| crystal | symmetry | system | theory | remark | result | experiment |
|---|---|---|---|---|---|---|
| CdLaLuSiO6 | R3 | on the lattice of MgLaLuSiO6 | optB86b-vdW | - | calculated smallest direct gap 4.771 eV | - |
| SiSe2 | Ibam | - | SCAN0 | - | calculated smallest direct gap 4.023 eV | - |
| RbTaO₃ | Cmmm, No. 65 | lattice parameters set to KTaO₃ values | B3LYP | - | calculated smallest direct gap 4.599 eV | - |
| alpha-SnS | - | +3% (001) biaxial strain, out-of-plane dimension fixed | DFT-HSE06 | - | calculated smallest direct gap 1.995 eV; energy relative to the unstrained cell 8.159 meV/atom; mean in-plane stress, positive in tension 1.541 GPa | unstrained SnS (orthorhombic, Pnma): smallest direct gap = 1.3 eV (approximate) |
| RbLiHfF₆ | P312, No. 149 | - | evGW@r²SCAN | - | calculated smallest direct gap 12.60 eV | - |
| As₅P₃ | P1, No. 1 | P1 chemical order, 75% hetero-pairs | r²SCAN+D3(BJ) | doubtful: the gap is so narrow that the bands may be crossed or inverted | calculated smallest direct gap 0.071 eV | - |
| CsPdO₆Br | P312, No. 149 | - | DFT-PBEsol | - | calculated smallest direct gap 1.382 eV | - |
| BaNb₂O₆ | C2/m, No. 12 | uniaxially strained by -1.6% along [001] | evGW0@PBEsol | - | calculated smallest direct gap 5.921 eV | unstrained BaNb2O6 (C2221): band gap = 3.84 eV (powder, diffuse reflectance) |
| Ba₂NCl | R-3m, No. 166 | - | LAK | - | calculated smallest direct gap 1.275 eV | - |
| BaLa₂O₄ | Cmcm, No. 63 | uniaxially strained by +0.75% along [100] | vdW-DF2 | - | calculated smallest direct gap 2.863 eV | - |
| Li2ZnPbO4 | I-42m | - | GW (G0W0@HSE06) | - | calculated smallest direct gap 3.067 eV | - |
| cubic K₃ScF₆ | - | - | DD-PBE0 | - | calculated smallest direct gap 11.85 eV; median energy of the optical transitions 21.93 eV | - |
| CsKH₂S₂ | Pm, No. 6 | +1% equibiaxial strain in (100) | vdW-DF3-opt2 | - | calculated smallest direct gap 2.777 eV | - |
| WO2F2 | Cmcm | - | DFT-HSE06 | - | calculated smallest direct gap 5.526 eV | - |
| Cd2Zn2STe3 | P3m1 | - | DFT-PBEsol | doubtful: the gap is so narrow that the bands may be crossed or inverted | calculated smallest direct gap 0.028 eV | - |
| AlBN₂ | P3m1, No. 156 | +0.5% equibiaxial strain in (0001) | DFT-HSE06 | - | calculated smallest direct gap 6.472 eV | - |
| SnGeO₂ | P4mm, No. 99 | -3% equibiaxial strain in (001) | DFT-HSE06 | - | calculated smallest direct gap 2.750 eV | - |
| HfSnPt₂Se₈ | P2/m, No. 10 | uniaxially strained by +2.4% along [100] | HSE06+D3(BJ) | - | calculated smallest direct gap 0.753 eV; energy relative to the unstrained cell 3.924 meV/atom; uniaxial stress, positive in tension 2.387 GPa | - |
| K₂CuAuI₆ | I4/mmm, No. 139 | - | DFT-HSE06 | - | calculated smallest direct gap 1.106 eV; median energy of the optical transitions 1.860 eV | - |
| MgCd₂O₃ | P-3m1, No. 164 | -0.75% equibiaxial strain in (0001) | DFT-r2SCAN | - | calculated smallest direct gap 1.212 eV | - |
| Hg₃Be₅S₇Se | P3m1, No. 156 | +2.4% (10-10) biaxial strain, out-of-plane dimension fixed | DFT-HSE06 | - | calculated smallest direct gap 1.149 eV; energy relative to the unstrained cell 12.43 meV/atom; mean in-plane stress, positive in tension 4.234 GPa | - |
| KNaMoO₂F₄(100) surface | P4/nmm, No. 129 | thickness t = 12.0 Å | HISS | doubtful: the cells may differ in a second way, such as a distortion that only some of them made, so their differences needn't come from the stated change | calculated smallest direct gap 5.355 eV | - |
| RbCdInBr6 | P312 | - | LDA (VWN) | - | calculated smallest direct gap 2.465 eV | - |
| PbSbAsO6 | P312 | on the lattice of BaSbAsO6 | DFT-r2SCAN | - | calculated smallest direct gap 3.355 eV | - |
| Sr₂BiNbO₆ | C2/m, No. 12 | - | DFT-PBEsol | - | calculated smallest direct gap 2.043 eV | - |
| C2H4Sb4 | Cc | at 1.5 GPa | evGW0@r²SCAN | - | calculated smallest direct gap 1.194 eV | - |
| Ca₅As₄P₄(010) surface | C2/m, No. 12 | thickness t = 12.1 Å | DFT-HSE06 | - | calculated smallest direct gap 2.006 eV | - |
| SiS | Imma, No. 74 | - | r²SCAN+D3(BJ) | - | calculated smallest direct gap 0.407 eV | - |
| Na2H4AlO4Cl | P4/nmm | - | evGW0@r²SCAN | - | calculated smallest direct gap 8.277 eV | - |
| KBSiS4 | I-4 | - | DFT-r2SCAN | - | calculated smallest direct gap 4.045 eV | - |
| Na₂LiRhCl₆ | R3, No. 146 | uniaxially strained by +1.6% along [0001] | vdW-DF | - | calculated smallest direct gap 1.757 eV | - |
| NiO₂ | - | 2D slab, two stacked monolayers, same orientation, oxygen above deeper-lying oxygen | rVV10 | - | calculated smallest direct gap 1.239 eV | - |